Computed values

crystal	symmetry	theory	remark	result	lab value
NiFeSnS4	P2/m, no. 10	r2SCAN	-	largest local moment 3.32 Bohr magnetons; μ_0M_s 0.00 T; E(lowest non-FM order) − E(FM) -239 meV per magnetic atom	-
Ti2FeIr	Fm-3m	r2SCAN	-	largest local moment 1.97 Bohr magnetons; μ_0M_s 0.18 T; spin polarization ratio at the Fermi energy (absolute value) 52 %; E(lowest non-FM order) − E(FM) 38 meV per magnetic atom	-
LaCu2O4	I41/a	r2SCAN	-	largest local moment 0.56 Bohr magnetons	-
GdAl3	R-3m, no. 166	r2SCAN	-	largest local moment 7.17 Bohr magnetons; μ_0M_s 0.00 T; spin polarization ratio at the Fermi energy (absolute value) 0.0 %; E(lowest non-FM order) − E(FM) -33 meV per magnetic atom	-
CsCuF3	I4/mcm, no. 140	r2SCAN	-	largest local moment 0.71 Bohr magnetons; μ_0M_s 0.00 T	-
BaMn2As2 (barium manganese arsenide)	I4/mmm, no. 139	r2SCAN+rVV10	-	largest local moment 3.90 Bohr magnetons; μ_0M_s 0.00 T; E(lowest non-FM order) − E(FM) -450.6 meV per magnetic atom	ordered moment = 3.9 μB (ThCr2Si2 type, for Mn)
Ba3Ni2Tc2O12	R3m, no. 160	r2SCAN+U	-	largest local moment 1.71 Bohr magnetons; μ_0M_s 0.00 T; E(lowest non-FM order) − E(FM) -20 meV per magnetic atom	-
rock-salt manganese mononitride	-	r2SCAN	-	largest local moment 3.30 Bohr magnetons; μ_0M_s 0.00 T; spin polarization ratio at the Fermi energy (absolute value) 0.0 %; E(lowest non-FM order) − E(FM) -121.2 meV per magnetic atom	MnN (θ, tetragonally distorted rocksalt, I4/mmm): ordered moment = 3.3 μB (for Mn, 298 K, neutron powder diffraction)
half-Heusler copper manganese antimonide	-	r2SCAN	-	largest local moment 4.19 Bohr magnetons; μ_0M_s 0.00 T; spin polarization ratio at the Fermi energy (absolute value) 0.0 %; E(lowest non-FM order) − E(FM) -46 meV per magnetic atom	ordered moment = 3.8 μB (single crystal, for Mn, single-crystal neutron diffraction at low temperature)
Sc2PtSn2	Immm, no. 71	r2SCAN	the magnetic order is undecided	largest local moment 0.12 Bohr magnetons; μ_0M_s 0.05 T; spin polarization ratio at the Fermi energy (absolute value) 8 %; E(lowest non-FM order) − E(FM) 2 meV per magnetic atom	-
NbVF6	P312, no. 149	r2SCAN+U	-	largest local moment 2.21 Bohr magnetons; μ_0M_s 0.44 T	-
KMnInS3	R3m, no. 160	r2SCAN	-	largest local moment 4.14 Bohr magnetons; μ_0M_s 0.00 T; E(lowest non-FM order) − E(FM) -114.1 meV per magnetic atom	-
CrAs3O6	Aem2, no. 39	r2SCAN+U	-	largest local moment 2.39 Bohr magnetons; μ_0M_s 0.00 T; E(lowest non-FM order) − E(FM) -93 meV per magnetic atom	-
ordered MnFe2Ge0.5Si0.5	R-3m, no. 166	r2SCAN	-	largest local moment 2.84 Bohr magnetons; μ_0M_s 0.00 T; spin polarization ratio at the Fermi energy (absolute value) 0.0 %; E(lowest non-FM order) − E(FM) -108 meV per magnetic atom	-
RbMn2AsO	I4mm, no. 107	r2SCAN	-	largest local moment 3.68 Bohr magnetons; μ_0M_s 0.00 T; E(lowest non-FM order) − E(FM) -468.1 meV per magnetic atom	-
CsNiO2	Cmce, no. 64	r2SCAN+U	-	largest local moment 1.78 Bohr magnetons; μ_0M_s 0.00 T; E(lowest non-FM order) − E(FM) -139 meV per magnetic atom	-